Calculated properties

r2SCAN+rVV10 run on Ruddlesden–Popper Cs2SnI2Cl2 (space group I4/mmm) finished: shear modulus = 6.8 GPa, Young's modulus = 18.1 GPa, Poisson ratio = 0.33, density = 4.06 g/cm³, hydrostatic bulk modulus = 17.4 GPa, universal anisotropy index = 4.9
r2SCAN meta-GGA run on TaNbSi (space group Fmmm) finished: plasma frequency = 3.28 eV, rms Fermi velocity = 3.65 ×10⁵ m/s, resistivity times mean free path = 18.1 ×10⁻¹⁶ Ω m², lowest plasma frequency = 2.91 eV, highest plasma frequency = 3.83 eV, resistivity times mean free path along best axis = 14.8 ×10⁻¹⁶ Ω m²
r2SCAN+rVV10 run on amorphous Si–Sr–O (30.8 at.% Si, 3.8 at.% Sr and 65.4 at.% O) (remark: a learned potential made the glass; this method failed its lab check; its conductivities tend to be low) finished: Allen-Feldman thermal conductivity (600 K) = 1.01 W/(m K)
r2SCAN+rVV10 run on La2SbAs (space group R-3m) finished: formation energy = -1.66 eV/atom
RPBE run on Ag3CuS2 (space group I41/amd) finished: lattice constant a = 9.487 Å, lattice constant c = 11.412 Å [observed: a = 8.671, c = 11.757 Å (diffraction)]
r2SCAN+U run on CuOsO3 (space group I4122), no spin finished: density = 7.93 g/cm³, states at Fermi level = 0.603 per eV per atom
r2SCAN with spin–orbit coupling run on HfFeSb (space group P-62m) finished: orbital moments (spins along c, Hf) = -0.001 μB, orbital moments (spins along c, Fe) = 0.110 μB, orbital moments (spins along b, Hf) = 0.002 μB, orbital moments (spins along b, Fe) = 0.106 μB
r2SCAN with spin–orbit coupling run on Cu₂SiS₃ (space group Cmc2₁) finished: undoped conductivity over relaxation time (900 K) = 0.00088 ×10¹⁸ per Ω m s
r2SCAN+rVV10 run on Rb₂Ag₃Cl₅ (space group C2/m) finished: electron mass (along b) = 0.41 m_e, electron mass (at 14° from the normal to the bc plane) = 0.46 m_e, electron mass (at 14° from c) = 0.54 m_e
r2SCAN meta-GGA run on Hf₆SnSb (space group Pm-3) finished: bulk modulus = 117 GPa
r2SCAN meta-GGA run on Sr3ZnNb2O9 (space group P-3m1) (remark: has imaginary modes; without LO-TO splitting) finished: highest zone-center phonon = 848 cm-1
r2SCAN meta-GGA run on Ba₂As (space group P-3m1) finished: magnetic moment = 0.00 μB/atom